DFT results

With DFT-r2SCAN, we obtain for Hf4InGaC2 (R-3m) a lattice parameter a of 3.296 Å, a length of lattice vector c of 42.98 Å, a calculated density of 11.37 g/cm³ and an average nearest-neighbour interatomic distance of 2.455 Å. With DFT-r2SCAN, we obtain for a Si_Ga center (site 1 of 3) in Cu3Ga4GeSr2 (P-4m2) (dopant: Si, 12.5%) a lattice parameter a of 4.226 Å, a length of lattice vector c of 10.59 Å, a mean distance between the dopant and its 4 nearest neighbours of 2.430 Å and a ΔV_atom/V_atom of -1.127 %. With DFT-HSE06, we obtain for a B_Ga center in AlGaN4Sc2 (Pm) (on 1 of 4 sublattice sites) a lattice parameter a of 4.449 Å, a b-axis lattice constant of 3.239 Å, a length of lattice vector c of 6.692 Å, a mean distance between the dopant and its 4 nearest neighbours of 1.669 Å and a ΔV_atom/V_atom of -3.873 %. With DFT-PBEsol, we obtain for beta-AgI (P63mc) a lattice parameter a of 4.562 Å and a length of lattice vector c of 7.450 Å. In the lab, AgI (P63mc) shows a = 4.58, c = 7.49 Å (wurtzite, 93 K). Calculations on C6H4Br2O2Se (Pc) with HSE06+D3 yield a lattice parameter a of 4.122 Å, a b-axis lattice constant of 11.36 Å, a length of lattice vector c of 9.943 Å, a calculated density of 2.633 g/cm³, an average nearest-neighbour interatomic distance of 1.349 Å and a β (conventional cell) of 109.9 degrees. When it is measured, a = 4.015, b = 11.236 Å (120 K, X-ray diffraction, on the paper's own axes). With DFT-PBEsol, we obtain for Al2Ni (Immm) a lattice parameter a of 3.109 Å, a b-axis lattice constant of 3.181 Å, a length of lattice vector c of 7.974 Å, a calculated density of 4.744 g/cm³ and an average nearest-neighbour interatomic distance of 2.527 Å. Calculations on rock-salt CaS (Fm-3m) with optB86b-vdW yield a lattice parameter a of 5.656 Å. As measured, it has a = 5.689 Å (rock salt, 298 K, X-ray diffraction). With DFT-HSE06, we obtain for rhombohedral SbI3 (R-3) a lattice parameter a of 7.828 Å and a length of lattice vector c of 22.953 Å. In experiments on it, a = 7.505, c = 20.966 Å (rhombohedral, 300 K, hexagonal setting, synchrotron powder XRD). With DFT-r2SCAN, we obtain for AgH6Rb2Rh (P-3m1) ((0001) plane strained biaxially by -1.5%) a lattice parameter a of 5.878 Å, a length of lattice vector c of 5.307 Å, a calculated density of 4.055 g/cm³, an average nearest-neighbour interatomic distance of 1.984 Å, a minimum first-shell distance around H of 1.672 Å and a maximum distance from H to its first-shell neighbors of 1.672 Å. With PBE0, we obtain for indium monoantimonide (InSb) a lattice parameter a of 6.538 Å. Experimentally, it has a = 6.478 Å (300 K). Calculations on a Zn_Mg center (13-fold site) in CuInMg4 (C2/c) (on 1 of 16 sublattice sites) with DFT-r2SCAN yield a lattice parameter a of 7.966 Å, a b-axis lattice constant of 12.44 Å, a length of lattice vector c of 5.225 Å, a mean distance between the dopant and its 13 nearest neighbours of 3.094 Å and a ΔV_atom/V_atom of -1.371 %. Calculations on AsB4N2P (P3m1) with DFT-r2SCAN yield a lattice parameter a of 2.945 Å, a length of lattice vector c of 9.865 Å, a calculated density of 3.970 g/cm³, an average nearest-neighbour interatomic distance of 1.712 Å, a minimum first-shell distance around As of 1.916 Å and a maximum distance from As to its first-shell neighbors of 2.062 Å. With r²SCAN+D3(BJ), we obtain for AsSe2 (R-3m) a lattice parameter a of 3.606 Å, a length of lattice vector c of 36.91 Å, a calculated density of 5.583 g/cm³ and an average nearest-neighbour interatomic distance of 2.603 Å. With DFT-r2SCAN, we obtain for Co3NiSi2 (Pmn21) a lattice parameter a of 3.703 Å, a b-axis lattice constant of 4.861 Å and a length of lattice vector c of 7.005 Å. Calculations on V2MoCrN4 (P-6m2) with DFT-r2SCAN yield a lattice parameter a of 2.768 Å, a length of lattice vector c of 10.62 Å, a calculated density of 7.208 g/cm³ and an average nearest-neighbour interatomic distance of 2.067 Å. With DFT-r2SCAN, we obtain for a Ga_Nb center in diniobium pentoxide (Nb2O5) (P-1) (on 1 of 8 sublattice sites) a lattice parameter a of 3.807 Å, a b-axis lattice constant of 3.952 Å, a length of lattice vector c of 6.715 Å, a mean distance between the dopant and its 6 nearest neighbours of 1.974 Å and a ΔV_atom/V_atom of -1.282 %. With DFT-r2SCAN, we obtain for Al2In3N4Sb (R3m) (under an applied pressure of 3 GPa) a lattice parameter a of 3.501 Å, a length of lattice vector c of 45.77 Å, a calculated density of 5.909 g/cm³, an average nearest-neighbour interatomic distance of 2.101 Å, a minimum first-shell distance around N of 1.821 Å and a maximum distance from N to its first-shell neighbors of 2.249 Å. Calculations on Se3Ti2 (R-3c) ((0001) plane strained biaxially by +0.5%) with DFT-r2SCAN yield a lattice parameter a of 6.427 Å, a length of lattice vector c of 17.49 Å, a calculated density of 5.297 g/cm³, an average nearest-neighbour interatomic distance of 2.551 Å, a minimum first-shell distance around Ti of 2.551 Å and a maximum distance from Ti to its first-shell neighbors of 2.790 Å. Calculations on Hg3MgSeTe3 (R3m) ((0001) plane strained biaxially by +0.8%) with DFT-r2SCAN yield a lattice parameter a of 4.609 Å, a length of lattice vector c of 44.19 Å, a calculated density of 6.667 g/cm³, an average nearest-neighbour interatomic distance of 2.773 Å, a minimum first-shell distance around Hg of 2.679 Å and a maximum distance from Hg to its first-shell neighbors of 2.856 Å. Calculations on Br2O4Pb2SnTe (Amm2) with DFT-HSE06 yield a lattice parameter a of 5.545 Å, a b-axis lattice constant of 5.673 Å, a length of lattice vector c of 13.01 Å, a calculated density of 7.178 g/cm³, an average nearest-neighbour interatomic distance of 2.376 Å and a minimum first-shell distance around Te of 1.993 Å. Calculations on BeMg2SeTe2 (Imm2) ((010) plane strained biaxially by -2.4%) with DFT-HSE06 yield a lattice parameter a of 4.066 Å, a b-axis lattice constant of 13.15 Å, a length of lattice vector c of 5.910 Å, a calculated density of 4.119 g/cm³, an average nearest-neighbour interatomic distance of 2.445 Å and a minimum first-shell distance around Te of 2.432 Å. With DFT-PBEsol, we obtain for AsAu2InTe4 (P1) (remark: doubtful) a lattice parameter a of 5.242 Å, a b-axis lattice constant of 7.112 Å, a length of lattice vector c of 7.223 Å and a mean first-shell distance ⟨R⟩ for the Te site of 2.753 Å. Calculations on CuMo14Nb (Cmmm) (under an applied pressure of 8 GPa) with DFT-r2SCAN yield a lattice parameter a of 6.248 Å, a b-axis lattice constant of 8.827 Å, a length of lattice vector c of 8.806 Å, a calculated density of 10.26 g/cm³, an average nearest-neighbour interatomic distance of 2.679 Å and a minimum first-shell distance around Mo of 2.668 Å. Calculations on C38-type manganese aluminum germanide with DFT-PBEsol yield a lattice parameter a of 3.848 Å, a length of lattice vector c of 5.827 Å, a calculated density of 5.949 g/cm³, an average nearest-neighbour interatomic distance of 2.506 Å, a minimum first-shell distance around Ge of 2.500 Å and a maximum distance from Ge to its first-shell neighbors of 2.723 Å. In experiments on MnAlGe (P4/nmm), a = 3.914, c = 5.933 Å (Cu2Sb type) and the density is 5.65 g/cm³ (tetragonal). With DFT-HSE06, we obtain for Cd4SSe2Te (I-42m) a lattice parameter a of 6.188 Å, a length of lattice vector c of 12.33 Å, a calculated density of 5.398 g/cm³, an average nearest-neighbour interatomic distance of 2.620 Å and a shortest nearest-neighbor distance of 2.561 Å. With DFT-PBEsol, we obtain for NaCl-type sodium bromide a lattice parameter a of 5.928 Å, a calculated density of 3.280 g/cm³, an average nearest-neighbour interatomic distance of 2.964 Å, a minimum first-shell distance around Na of 2.964 Å and a maximum distance from Na to its first-shell neighbors of 2.964 Å. Experimentally, it has a = 5.94 Å (NaCl structure, x-ray diffraction) and a density of 3.207 g/cm³ (single crystal). With DFT-HSE06, we obtain for Ba2AgSbO6 (I4/m) (+2.4% uniaxial strain along [001]) a lattice parameter a of 5.552 Å, a length of lattice vector c of 9.528 Å, a calculated density of 6.788 g/cm³, an average nearest-neighbour interatomic distance of 2.143 Å, a minimum first-shell distance around Ag of 1.999 Å and a maximum distance from Ag to its first-shell neighbors of 1.999 Å. With DFT-r2SCAN, we obtain for In2NP (P3m1) (P3m1 chemical order, 50% hetero-pairs) a lattice parameter a of 3.840 Å, a length of lattice vector c of 12.77 Å, a calculated density of 5.592 g/cm³ and an average nearest-neighbour interatomic distance of 2.275 Å. With rev-vdW-DF2, we obtain for chrysoberyl (beryllium aluminium oxide) a lattice parameter a of 9.460 Å, a b-axis lattice constant of 5.508 Å and a length of lattice vector c of 4.450 Å. In experiments on it, a = 9.402, b = 5.475, c = 4.426 Å (diffraction, on the paper's own axes). With DFT-r2SCAN, we obtain for a Pd_Ni center in Hf2NiZr (P4/mmm) (on 1 of 8 sublattice sites) a lattice parameter a of 3.201 Å, a length of lattice vector c of 7.500 Å, a mean distance between the dopant and its 8 nearest neighbours of 2.810 Å and a ΔV_atom/V_atom of 0.819 %. Calculations on N5Nb4V (P-6m2) with DFT-r2SCAN yield a lattice parameter a of 2.918 Å and a length of lattice vector c of 14.14 Å. With DFT-r2SCAN, we obtain for LaMoN3 (Pmc21) a lattice parameter a of 3.889 Å, a b-axis lattice constant of 5.757 Å, a length of lattice vector c of 5.980 Å, a calculated density of 6.868 g/cm³, an average nearest-neighbour interatomic distance of 1.978 Å and a minimum first-shell distance around Mo of 1.794 Å.